First-principles data

Formula	Space group	Functional	Result	lab value
rhombohedral Pd-Ag compound Pd₄Ag	R3̄m, #166	r²SCAN	energy above hull 14 meV/atom; cohesive energy 3.87 eV/atom; states at Fermi level 1.16 per eV per atom; unenhanced Sommerfeld coefficient 13.70 mJ/(mol K²); density 11.54 g/cm³	-
hexagonal SnTaS₂ (tin tantalum sulfide)	P6₃/mmc, #194	r²SCAN	energy above hull 2 meV/atom; cohesive energy 5.23 eV/atom; states at Fermi level 0.25 per eV per atom; unenhanced Sommerfeld coefficient 2.36 mJ/(mol K²); density 7.19 g/cm³; formation energy with spin-orbit coupling -0.938 eV/atom	Sommerfeld coefficient 4.44 mJ/(mol K²) (at a low temperature, from the heat capacity, on a single crystal), density 7.31 g/cm³ (density from cell, neutron powder diffraction)
tetragonal ordered La₃In₀.₈Al₀.₂	P4/mmm, #123	r²SCAN	energy above hull 13 meV/atom; cohesive energy 3.96 eV/atom; states at Fermi level 1.27 per eV per atom; unenhanced Sommerfeld coefficient 11.96 mJ/(mol K²); density 6.59 g/cm³	-
orthorhombic Zr-Nb-Co compound ZrNbCo	Imma, #74	r²SCAN	energy above hull 134 meV/atom; cohesive energy 5.69 eV/atom; states at Fermi level 0.77 per eV per atom; unenhanced Sommerfeld coefficient 5.40 mJ/(mol K²); density 7.91 g/cm³	-
tetragonal Ag₃MnSe₄ (silver manganese selenide)	I4̄2m, #121	r2SCAN+rVV10	energy above hull 158 meV/atom; cohesive energy 3.14 eV/atom; states at Fermi level 0.54 per eV per atom; unenhanced Sommerfeld coefficient 10.16 mJ/(mol K²); density 5.84 g/cm³	-
tetragonal CoPd₅P (cobalt palladium phosphide)	P4/mmm, #123	r²SCAN	energy above hull 16 meV/atom; cohesive energy 4.39 eV/atom; states at Fermi level 0.28 per eV per atom; unenhanced Sommerfeld coefficient 4.62 mJ/(mol K²); density 10.09 g/cm³	-
CaLaNi2Sb2	P63/mmc	r²SCAN	energy above hull 45 meV/atom; cohesive energy 4.25 eV/atom; states at Fermi level 0.45 per eV per atom; unenhanced Sommerfeld coefficient 6.30 mJ/(mol K²); density 6.41 g/cm³; formation energy with spin-orbit coupling -0.846 eV/atom	-
orthorhombic Hf-Ti-Ni compound HfTiNi	Cmcm, #63	r²SCAN	energy above hull 81 meV/atom; cohesive energy 5.49 eV/atom; states at Fermi level 0.73 per eV per atom; unenhanced Sommerfeld coefficient 5.16 mJ/(mol K²); density 9.76 g/cm³; formation energy with spin-orbit coupling -0.259 eV/atom	-
orthorhombic V-Pd-Au compound VPd₆Au₅	Immm, #71	r²SCAN	energy above hull 0.0 meV/atom; cohesive energy 4.04 eV/atom; states at Fermi level 0.41 per eV per atom; unenhanced Sommerfeld coefficient 11.5 mJ/(mol K²); density 14.59 g/cm³; formation energy with spin-orbit coupling -0.183 eV/atom	-
triclinic HgVCl₃ (mercury vanadium chloride)	P1̄, #2	r2SCAN+U+rVV10	energy above hull 89 meV/atom; states at Fermi level 0.40 per eV per atom; unenhanced Sommerfeld coefficient 4.70 mJ/(mol K²); density 4.54 g/cm³; formation energy with spin-orbit coupling -1.147 eV/atom	-
orthorhombic Ba₂PdSi₃ (barium palladium silicide)	Fmmm, #69	r²SCAN	energy above hull 0.0 meV/atom; cohesive energy 4.34 eV/atom; states at Fermi level 0.58 per eV per atom; unenhanced Sommerfeld coefficient 8.28 mJ/(mol K²); density 5.01 g/cm³	-
hexagonal Hf₃Ti₂As₃ (hafnium titanium arsenide)	P6₃/mcm, #193	r²SCAN	energy above hull 88 meV/atom; cohesive energy 5.58 eV/atom; states at Fermi level 0.83 per eV per atom; unenhanced Sommerfeld coefficient 15.76 mJ/(mol K²); density 10.25 g/cm³; formation energy with spin-orbit coupling -0.951 eV/atom	-
tetragonal Ti-Ru compound Ti₃Ru₂	P4/mmm, #123	r²SCAN	energy above hull 25 meV/atom; cohesive energy 5.99 eV/atom; states at Fermi level 0.63 per eV per atom; unenhanced Sommerfeld coefficient 7.45 mJ/(mol K²); density 7.69 g/cm³	-
orthorhombic ScZr₂PdCu₂Al₃	Amm2, #38	r²SCAN	energy above hull 9 meV/atom; cohesive energy 4.84 eV/atom; states at Fermi level 0.61 per eV per atom; unenhanced Sommerfeld coefficient 12.96 mJ/(mol K²); density 5.91 g/cm³	-
orthorhombic ZrNb₂Ru₅B₂ (zirconium niobium ruthenium boride)	Cmmm, #65	r²SCAN	energy above hull 0.0 meV/atom; cohesive energy 6.85 eV/atom; states at Fermi level 0.24 per eV per atom; unenhanced Sommerfeld coefficient 5.6 mJ/(mol K²); density 9.86 g/cm³	-
rhombohedral ScInTe₂ (scandium indium telluride)	R3̄m, #166	r2SCAN+rVV10	energy above hull 21 meV/atom; cohesive energy 3.96 eV/atom; states at Fermi level 0.13 per eV per atom; unenhanced Sommerfeld coefficient 1.20 mJ/(mol K²); density 5.72 g/cm³; formation energy with spin-orbit coupling -0.980 eV/atom	-
tetragonal Mg-Ti-Pt-Zn compound MgTiPt₄Zn₂	P4/mmm, #123	r²SCAN	energy above hull 32 meV/atom; cohesive energy 4.82 eV/atom; states at Fermi level 0.34 per eV per atom; unenhanced Sommerfeld coefficient 6.40 mJ/(mol K²); density 13.76 g/cm³; formation energy with spin-orbit coupling -0.781 eV/atom	-
tetragonal Cr₂CoB₂ (chromium cobalt boride)	P4/mbm, #127	r²SCAN	energy above hull 25 meV/atom; cohesive energy 5.13 eV/atom; states at Fermi level 0.47 per eV per atom; unenhanced Sommerfeld coefficient 5.55 mJ/(mol K²); density 6.84 g/cm³	-
hexagonal ordered Hf₀.₅Ti₀.₅P	P6̄m2, #187	r²SCAN	energy above hull 8 meV/atom; cohesive energy 5.82 eV/atom; states at Fermi level 0.34 per eV per atom; unenhanced Sommerfeld coefficient 1.62 mJ/(mol K²); density 7.15 g/cm³; formation energy with spin-orbit coupling -1.367 eV/atom	-
Heusler-type Mn₃Si	-	r²SCAN	energy above hull 80 meV/atom; cohesive energy 3.79 eV/atom; states at Fermi level 0.52 per eV per atom; unenhanced Sommerfeld coefficient 4.92 mJ/(mol K²); density 7.12 g/cm³	Sommerfeld coefficient 68.8 mJ/(mol K²) (roughly, at low temperatures, from the heat capacity, on a polycrystal), density 6.6 g/cm³ (cubic, theoretical density)
rhombohedral La-Y-Pd compound LaY₂Pd₉	R3̄m, #166	r²SCAN	energy above hull 102 meV/atom; cohesive energy 4.85 eV/atom; states at Fermi level 0.50 per eV per atom; unenhanced Sommerfeld coefficient 14.0 mJ/(mol K²); density 9.53 g/cm³	-
tetragonal YRhCuSi₂ (yttrium rhodium copper silicide)	I4̄m2, #119	r²SCAN	energy above hull 60 meV/atom; cohesive energy 5.41 eV/atom; states at Fermi level 0.60 per eV per atom; unenhanced Sommerfeld coefficient 7.05 mJ/(mol K²); density 6.47 g/cm³	-
tetragonal Sc₂CuAuC (scandium copper gold carbide)	P4/mmm, #123	r²SCAN	energy above hull 82 meV/atom; cohesive energy 5.12 eV/atom; states at Fermi level 0.51 per eV per atom; unenhanced Sommerfeld coefficient 6.05 mJ/(mol K²); density 7.68 g/cm³; formation energy with spin-orbit coupling -0.533 eV/atom	-
orthorhombic NbCoB₂ (niobium cobalt boride)	Pnma, #62	r²SCAN	energy above hull 18 meV/atom; cohesive energy 6.49 eV/atom; states at Fermi level 0.37 per eV per atom; unenhanced Sommerfeld coefficient 3.48 mJ/(mol K²); density 7.51 g/cm³	-
rhombohedral Ca-Mg-Ni compound Ca₃Mg₂Ni₁₃	R3̄m, #166	r²SCAN	energy above hull 19 meV/atom; cohesive energy 4.01 eV/atom; states at Fermi level 0.71 per eV per atom; unenhanced Sommerfeld coefficient 30.2 mJ/(mol K²); density 6.25 g/cm³	-
tetragonal Sc-Hf-Ni compound Sc₃HfNi₄	I4/mmm, #139	r²SCAN	energy above hull 19 meV/atom; cohesive energy 5.09 eV/atom; states at Fermi level 0.70 per eV per atom; unenhanced Sommerfeld coefficient 13.12 mJ/(mol K²); density 7.26 g/cm³; formation energy with spin-orbit coupling -0.458 eV/atom	-
hexagonal Pu-Co-Sn compound PuCoSn	P6̄2m, #189	r²SCAN	energy above hull 98 meV/atom; cohesive energy 4.04 eV/atom; states at Fermi level 1.18 per eV per atom; unenhanced Sommerfeld coefficient 8.34 mJ/(mol K²); density 11.57 g/cm³; formation energy with spin-orbit coupling -0.321 eV/atom	-
rhombohedral Mn₃InI₈ (manganese indium iodide)	R3̄m, #166	r2SCAN+U+rVV10	energy above hull 34 meV/atom; states at Fermi level 0.23 per eV per atom; unenhanced Sommerfeld coefficient 6.5 mJ/(mol K²); density 5.10 g/cm³; formation energy with spin-orbit coupling -0.733 eV/atom	-
monoclinic VMoGe₄ (vanadium molybdenum germanide)	C2/m, #12	r²SCAN	energy above hull 92 meV/atom; cohesive energy 4.40 eV/atom; states at Fermi level 0.24 per eV per atom; unenhanced Sommerfeld coefficient 3.36 mJ/(mol K²); density 8.17 g/cm³	-
orthorhombic BaRh₂Si₂ (barium rhodium silicide)	Fddd, #70	r²SCAN	energy above hull 57 meV/atom; cohesive energy 5.35 eV/atom; states at Fermi level 0.55 per eV per atom; unenhanced Sommerfeld coefficient 6.55 mJ/(mol K²); density 6.42 g/cm³	-
cubic BaPt₄Si₁₂ (barium platinum silicide)	Im3̄, #204	r²SCAN	energy above hull 81 meV/atom; cohesive energy 5.14 eV/atom; states at Fermi level 0.55 per eV per atom; unenhanced Sommerfeld coefficient 22.1 mJ/(mol K²); density 6.95 g/cm³; formation energy with spin-orbit coupling -0.387 eV/atom	-
tetragonal Sr₂Pd₃CuGe₄ (strontium palladium copper germanide)	P4̄m2, #115	r²SCAN	energy above hull 8 meV/atom; cohesive energy 4.17 eV/atom; states at Fermi level 0.48 per eV per atom; unenhanced Sommerfeld coefficient 11.4 mJ/(mol K²); density 7.20 g/cm³	-